Computed values

cubic barium zirconium oxide was studied in PBE0 (remark: without LO-TO splitting), where its ω_max(Γ) equals 498 cm-1. Experiment gives it a highest zone-centre phonon of 516 cm⁻¹ (cubic perovskite, single crystal, infrared reflectivity with Kramers-Kronig analysis). trigonal caesium antimony chloride in No. 164 was studied in r2SCAN+rVV10 (remark: without LO-TO splitting), where its ω_max(Γ) equals 300 cm-1. Experiment gives Cs3Sb2Cl9 (orthorhombic beta phase, Pnma) a highest zone-centre phonon of 315 cm⁻¹ (single crystal, 300 K, Raman spectroscopy). rhombohedral zinc tin trioxide in No. 155 was studied in SevenNet-l3i5 (machine-learned potential) (remark: without LO-TO splitting), where its ω_max(Γ) equals 621 cm-1. Within MACE-MPA-0 (machine-learned potential), tetragonal Hf-Pd compound Hf₄Pd in No. 139 (remark: without LO-TO splitting) is found to have an ω_max(Γ) of 143 cm-1. Within HSE06, monoclinic Cu2 Ga2 Se1 Te3 in No. 5 (-3.6% biaxial strain in the (001) plane) (remark: without LO-TO splitting) is found to have an ω_max(Γ) of 243 cm-1. Within LDA, orthorhombic ordered Ge₀.₇₅Si₀.₂₅ in No. 51 (remark: without LO-TO splitting) is found to have an ω_max(Γ) of 405 cm-1. monoclinic ruthenium bismuth bromide RuBi₄Br₂ in No. 12 was studied in r2SCAN+rVV10 (remark: without LO-TO splitting), where its ω_max(Γ) equals 278 cm-1. Th6Mn23-type Hf₆Co₂₃ was studied in r2SCAN (remark: without LO-TO splitting), where its ω_max(Γ) equals 327 cm-1. Within PET-OMat-S (machine-learned potential), tetragonal hafnium monosulfide in No. 109 (remark: without LO-TO splitting) is found to have an ω_max(Γ) of 346 cm-1. monoclinic barium copper fluoride BaCu₂F₇ in No. 15 was studied in r2SCAN (remark: without LO-TO splitting), where its ω_max(Γ) equals 546 cm-1. monoclinic calcium bismuth oxide CaBi₂O₄ in No. 12 was studied in r2SCAN (remark: without LO-TO splitting), where its ω_max(Γ) equals 517 cm-1. Within PET-OMAD-S (machine-learned potential), tetragonal Sr-Ag-Zn-Ga compound SrAgZnGa₂ in No. 119 (remark: without LO-TO splitting) is found to have an ω_max(Γ) of 193 cm-1. Within PBEsol, orthorhombic ordered Mg₀.₇₅Zn₀.₂₅Se in No. 65 (remark: without LO-TO splitting) is found to have an ω_max(Γ) of 318 cm-1. Within MACE-MPA-0+D3(BJ) (machine-learned potential), monoclinic C₈H₈BrNO₂ in No. 4 (at 1 GPa) (remark: doubtful: it relaxed to a cell whose proportions differ from the given one's by over 8%; without LO-TO splitting) is found to have an ω_max(Γ) of 3493 cm-1. rhombohedral ordered Hg₀.₂₅Zn₀.₇₅Te in No. 160 was studied in HSE06 (remark: without LO-TO splitting), where its ω_max(Γ) equals 191 cm-1. hexagonal rubidium lanthanum oxide RbLaO₂ in No. 194 (on the lattice of KLaO2) was studied in r2SCAN (remark: without LO-TO splitting), where its ω_max(Γ) equals 452 cm-1.